Calculated properties

Within DFT-r2SCAN, Cu2CdCl4 (P-42m, tetragonal) is found to have a volume per atom of 23 Å³/atom.
Within r²SCAN+rVV10, Tl2Nb3Cl9 (C2/m, monoclinic) is found to have a volume per atom of 25 Å³/atom.
AcP3O9 (C2221) was studied in DFT-r2SCAN, where its volume per atom equals 15 Å³/atom.
Bi3MnSe6 (R3, rhombohedral) was studied in r²SCAN+rVV10, where its volume per atom equals 28 Å³/atom.
Within vdW-DF3-opt2, hübnerite (MnWO4) is found to have a volume per atom of 11 Å³/atom. Measurements on it find a volume of 11.58 Å³/atom (diffraction).
Within DFT-r2SCAN, ScHfP2 (C2/m) is found to have a volume per atom of 18 Å³/atom.
Within DFT-r2SCAN, ZrCrAs (P-62m) is found to have a volume per atom of 17 Å³/atom.
La2Pt2Ag (P4/mbm, tetragonal) was studied in DFT-r2SCAN, where its volume per atom equals 24 Å³/atom.
pyrochlore Ca2Ir2O7 was studied in DFT-r2SCAN, where its volume per atom equals 12 Å³/atom.
Within DFT-HSE06, Li2SiSeS2 (Cc) is found to have a volume per atom of 21 Å³/atom.
Y4PtNi3 (I4/mmm) was studied in DFT-r2SCAN, where its volume per atom equals 20 Å³/atom.
YPt2Al (P63/mmc, hexagonal) was studied in DFT-PBEsol, where its volume per atom equals 18 Å³/atom.
Within DFT-PBEsol, Sr6SnSiO2 (Fm-3m, cubic) is found to have a volume per atom of 26 Å³/atom.
NaBaYWO6 (F-43m, cubic) was studied in DFT-HSE06, where its volume per atom equals 14 Å³/atom.
NiIrPt4Al8 (P2/m, monoclinic) was studied in PET-OMat-S (machine-learned potential), where its volume per atom equals 15 Å³/atom.
Within DFT-r2SCAN, Ag2AuF (R3m, rhombohedral) is found to have a volume per atom of 15 Å³/atom.
kagome-staircase Ni3V2O8 was studied in r²SCAN+U, where its volume per atom equals 11 Å³/atom. Experimentally, Ni3V2O8 (Cmce) has a volume of 10.74 Å³/atom (diffraction).
PbSnSSe (R3m, rhombohedral) was studied in vdW-DF2, where its volume per atom equals 31 Å³/atom.
SmPuSbI2 (P3m1, trigonal) was studied in r²SCAN+rVV10, where its volume per atom equals 36 Å³/atom.
Within DFT-PBEsol, Si2CN4 (Aea2, orthorhombic) ([010] axis strained uniaxially by -1%) is found to have a volume per atom of 13 Å³/atom.
Within r²SCAN+rVV10, C36H38 (P-1, triclinic) is found to have a volume per atom of 8 Å³/atom. In the lab, it shows a volume of 8.83 Å³/atom (133 K, diffraction).
SrAuIn (Pnma) was studied in DFT-PBEsol, where its volume per atom equals 25 Å³/atom.
Within DFT-PBEsol, Na2MgSnSe4 (I-4, tetragonal) is found to have a volume per atom of 29 Å³/atom.
Within DFT-r2SCAN, PdNiGe2 (P21/m, monoclinic) is found to have a volume per atom of 15 Å³/atom.
HfPt5Zn2 (I4/mmm, tetragonal) was studied in DFT-r2SCAN, where its volume per atom equals 15 Å³/atom.
La2NiPtBi2 (P-4m2, tetragonal) was studied in MACE-MPA-0 (machine-learned potential), where its volume per atom equals 27 Å³/atom.
Within DFT-PBEsol, B2AsP (P-4m2, tetragonal) (2:2 superlattice) is found to have a volume per atom of 13 Å³/atom.
Within r²SCAN+rVV10, ScTiRe4 (F-43m, cubic) is found to have a volume per atom of 17 Å³/atom.
Mn2VGa (Fm-3m, cubic) was studied in DFT-PBEsol, where its volume per atom equals 12 Å³/atom.
SrMoMnP2 (I-4m2) was studied in DFT-r2SCAN, where its volume per atom equals 19 Å³/atom.
K2LaBiS4 (P2/m, monoclinic) was studied in DFT-PBEsol, where its volume per atom equals 27 Å³/atom.
Within DFT-r2SCAN, LiAg3Cd2Ge2S4Se4 (C2, monoclinic) is found to have a volume per atom of 24 Å³/atom.